Calculated properties

We ran r2SCAN+rVV10 on K<sub>2</sub>ZrCl<sub>4</sub>F<sub>2</sub> (C2/m) and found that its density is 2.69 g/cm³. We ran r2SCAN on Ga2Al4O7 (P-3) and found that its density is 4.27 g/cm³, its energy above competing phases is 200 meV/atom and its cohesive energy is 5.68 eV/atom. When Mg<sub>8</sub>Ni<sub>3</sub>CdSb<sub>3</sub>Te<sub>6</sub> (P3m1) is calculated with r2SCAN, the density is 5.50 g/cm³, the energy above competing phases is 58 meV/atom, the cohesive energy is 3.08 eV/atom and the states at Fermi level is 0.21 per eV per atom. We ran r2SCAN+rVV10 on a-Si<sub>0.72</sub>Ca<sub>0.17</sub>Y<sub>0.11</sub>O<sub>0.906</sub>N<sub>0.579</sub> (remark: a learned potential made the glass) and found that its density is 3.11 g/cm³. We ran r2SCAN on aluminum tantalate (P-42<sub>1</sub>m) and found that its density is 7.30 g/cm³, its energy above competing phases is 37 meV/atom and its cohesive energy is 6.99 eV/atom. As measured, AlTaO4 (alumotantite, Pbcn) has a density of 7.47 g/cm³. We ran r2SCAN+rVV10 on alpha-vanadium pentoxide (Pmmn) and found that its density is 3.50 g/cm³, its energy above competing phases is 13 meV/atom and its cohesive energy is 5.94 eV/atom. When V2O5 (Pmmn) is measured, the density is 3.357 g/cm³ and the cohesive energy is 5.56 eV per atom. We ran r2SCAN on Ba<sub>2</sub>CdSe<sub>3</sub> (Pnma) and found that its density is 5.444 g/cm³, its mean distance to the nearest neighbour is 2.870 Å, its lattice constant a is 9.318 Å, its lattice constant b is 4.526 Å, its lattice constant c is 18.05 Å and its mean distance from the Se site to its first shell of neighbours is 2.670 Å. Measurements on Ba2CdSe3 (Pnma) find a = 9.225, b = 4.482, c = 17.871 Å (on the paper's own axes). When CoGaGeO<sub>5</sub> (P-1) is calculated with r2SCAN+U, the density is 5.81 g/cm³ and the energy above competing phases is 31 meV/atom. We ran r2SCAN+rVV10 on CoTiW2S6 (Pmmn) and found that its density is 6.81 g/cm³, its energy above competing phases is 47 meV/atom, its cohesive energy is 5.50 eV/atom and its states at Fermi level is 0.15 per eV per atom. We ran r2SCAN on Li2SiO3 (Cmc21) and found that its density is 2.55 g/cm³, its energy above competing phases is -42 meV/atom and its cohesive energy is 5.46 eV/atom. Experiment gives it a density of 2.52 g/cm³. When amorphous Si75Zr25 oxynitride with 59% N is calculated with r2SCAN+rVV10 (remark: a learned potential made the glass), the density is 3.52 g/cm³. We ran r2SCAN on Mn4Zn3Ga (Im-3m) and found that its density is 7.02 g/cm³, its energy above competing phases is 16 meV/atom, its cohesive energy is 2.65 eV/atom and its states at Fermi level is 0.53 per eV per atom.